With PET-OMat-S (machine-learned potential), we obtain for tetragonal TiSi₃C₄ in P4̄m2, No. 115 a heat of formation of -0.15 eV atom⁻¹.
With DFT (PBE), we obtain for a neutral Se vacancy (site 3 of 3) in WMoSe3Te in P3m1 (24-atom cell) a calculated HOMO-LUMO gap of 0.185 eV.
Calculations on monoclinic stannous monofluorophosphate in Cc, No. 9 with DFT (PBEsol) yield a total magnetic moment per atom of 0.00 μB per atom.
Calculations on rhombohedral InGeS₃ in R3̄, No. 148 with r2SCAN+rVV10 yield an electron effective mass m* of 0.22 m₀.
With DFT (PBEsol), we obtain for zinc-blende indium monophosphide ((001) in-plane biaxial strain of -1.5%) an atomic volume of 25.1 A^3/atom. In experiments on unstrained InP (F-43m), the volume is 25.27 Å³/atom (diffraction).
With DFT (PBE), we obtain for NaCl-type lithium hydride a Poisson's ratio (Voigt–Reuss–Hill average) of 0.076, a longitudinal wave velocity of the polycrystalline aggregate of 10.66 km/s, a polycrystalline shear wave velocity of 7.221 km/s and an elastic Debye temperature θD of 1173 K. In the lab, LiH (Fm-3m) shows a Poisson's ratio of 0.08 (polycrystal, 298 K, 7Li isotope, ultrasound), a longitudinal speed of sound of 10.15 km/s (polycrystal, 298 K, 7Li isotope, Voigt average of single-crystal constants, ultrasound), a transverse speed of sound of 6.75 km/s (polycrystal, 298 K, 7Li isotope, ultrasound) and a Debye temperature of 1135 K (from elastic constants, from ultrasonic elastic constants).
Calculations on berlinite (AlPO4) in P3121 with hybrid DFT (HSE06) yield a calculated Eg of 7.72 eV. As measured, AlPO4 (phase not stated) has an optical gap of 8.1 eV.
Calculations on monoclinic Ca₂NiSi₂ in C2/m, No. 12 with DFT (r2SCAN) yield a density ρ of 3.22 g/cm³, a ΔE vs. competing phases of 62 meV/atom, a cohesive energy of 4.18 eV atom⁻¹ and a total DOS at the Fermi energy of 0.52 per eV per atom.
With PBE+D3(BJ), we obtain for In3Al2GaP3As3 in P31m a heat of formation of -0.25 eV atom⁻¹.
Calculations on O3-type sodium chromium oxide (u: 7.7, double counting: following, kelvin: 600) with PBEsol+DMFT at 600 K with U = 7.7 eV yield a magnetic-ion share of the DMFT DOS at the gap edge where that share is smaller (0 if gapless or if a wide band sets the gap) of 80 %.
Calculations on orthorhombic K₂NaS₃ in Amm2, No. 38 with derived from HSE06 under pressure (with r2SCAN+rVV10's cells and pressures) yield a magnitude of the HSE06 bandgap deformation potential aV of 0.57 eV.
Calculations on triclinic potassium peroxodicarbonate in P1̄, No. 2 with DFT (r2SCAN) yield a density ρ of 2.12 g/cm³ and a cohesive energy of 4.93 eV atom⁻¹.
With DFT (PBEsol), we obtain for delafossite CuGaO2 in R-3m (+2% biaxial strain in the (0001) plane) a strain-induced change in total energy of 6.949 meV/atom and an avg. in-plane stress (+ = tension) of 5.215 GPa.
Calculations on monoclinic KBe(BH₄)H₂ in P2₁, No. 4 with DFT (PBE) yield a density ρ of 1.03 g/cm³, a ΔE vs. competing phases of 55 meV/atom and a cohesive energy of 2.95 eV atom⁻¹.
With hybrid DFT (HSE06), we obtain for antifluorite K2Se in Fm-3m a calculated Eg (direct) of 3.139 eV.
With DFT (r2SCAN), we obtain for hexagonal Zr₅AlSn₃ in P6₃/mcm, No. 193 a heat of formation of -0.66 eV atom⁻¹.
With r2SCAN+D3, we obtain for trigonal Cd₂SI₂ in P3m1, No. 156 a calculated offset of the lowest direct gap above the band gap Eg in a free-standing single layer of 0.00 eV, a monolayer ionization potential of 5.50 eV, a work function difference ΔΦ between the two faces of a free-standing layer of 2.32 eV, a calculated bandgap difference ΔEg (isolated layer minus bulk crystal) of -0.30 eV and a total magnetic moment per area of an isolated single layer of 0 μB per nm².
With r2SCAN+rVV10, we obtain for trigonal Th₃Si₄I₂ in P3̄m1, No. 164 an atomic volume of 26.3 A^3/atom.
With hybrid DFT (HSE06), we obtain for cubic RaHfO₃ in Pm3̄m, No. 221 an atomic volume of 15.0 A^3/atom.
With DFT (r2SCAN), we obtain for monoclinic BaBeSiO₄ in Cm, No. 8 a calculated direct gap Eg^dir of 5.27 eV.
With DFT (PBE), we obtain for cubic TiVRhAl in F4̄3m, No. 216 a density ρ of 6.45 g/cm³ and a cohesive energy of 5.55 eV atom⁻¹.
With DFT (PBE), we obtain for beta-carborundum (remark: without LO-TO splitting) a highest optical phonon frequency at Γ of 775 cm^-1. Measurements on SiC (F-43m) find a highest zone-centre phonon of 797.5 cm⁻¹ (3C (zinc blende), 292 K, FTIR reflectance).
With r2SCAN+D3(BJ), we obtain for cubic CaAuSb in F4̄3m, No. 216 a calculated Eg of 0.00 eV.
Calculations on trigonal AuPd₂In in P3m1, No. 156 with PET-OMat-S (machine-learned potential) yield a bulk elastic modulus of 113 GPa.
Calculations on hexagonal CrBe₃ in P6₃/mmc, No. 194 (without spin polarization) with DFT (r2SCAN) yield a heat of formation of 0.05 eV atom⁻¹.
Calculations on trigonal aluminum orthovanadate in P3₁21, No. 152 with DFT (r2SCAN) yield a density ρ of 2.54 g/cm³ and a cohesive energy of 6.09 eV atom⁻¹.
With r2SCAN+D4, we obtain for orthorhombic diarsenic trioxide in P2₁2₁2₁, No. 19 a heat of formation of -1.27 eV atom⁻¹. Measurements on As4O6 (monoclinic, P21/c) find a formation enthalpy of -313 kcal/mol (298 K).
Calculations on the (211) surface of LuPt2Si in Pnma with DFT (r2SCAN) yield a surface energy σ of 1.55 J/m^2.
With DFT (PBE), we obtain for LaPt2Si2 in P4/nmm a density ρ of 10.50 g/cm³, a cohesive energy of 6.00 eV atom⁻¹ and a total DOS at the Fermi energy of 0.55 per eV per atom.
With PET-OMat-S (machine-learned potential), we obtain for B2 SrCd a heat of formation of -0.34 eV atom⁻¹.
With DFT (PBE), we obtain for LaSeCl in Pnma a calculated Eg of 1.34 eV.
Calculations on orthorhombic PaIr₂Ga in Pmma, No. 51 with DFT (r2SCAN) yield an atomic volume of 18.7 A^3/atom.